{"compound": "orthorhombic CrCo2B4", "space_group": "Immm", "method": "DFT (r2SCAN)", "volume [Å³ per atom]": 8}
{"compound": "monoclinic Rb2SnSeS2", "space_group": "C2/m", "method": "r2SCAN+rVV10", "volume [Å³ per atom]": 33}
{"compound": "orthorhombic HfRu4Ge3", "space_group": "Pmmm", "method": "DFT-PBEsol", "volume [Å³ per atom]": 14}
{"compound": "tetragonal CsKSe", "space_group": "P4/nmm", "method": "MS-B86bl", "volume [Å³ per atom]": 43}
{"compound": "triclinic C4H4GaI3N2", "space_group": "P-1", "observed": "volume = 19.56 Å³/atom (123 K, diffraction)", "method": "r2SCAN+D3(BJ)", "volume [Å³ per atom]": 19}
{"compound": "tetragonal MgTi2V", "space_group": "P4/mmm", "method": "DFT (r2SCAN)", "volume [Å³ per atom]": 18}
{"compound": "tetragonal La2ZrRh4Ge3", "space_group": "P-4m2", "method": "DFT (r2SCAN)", "volume [Å³ per atom]": 19}
{"compound": "orthorhombic YNi4Sn", "space_group": "Cmmm", "method": "DFT (r2SCAN)", "volume [Å³ per atom]": 15}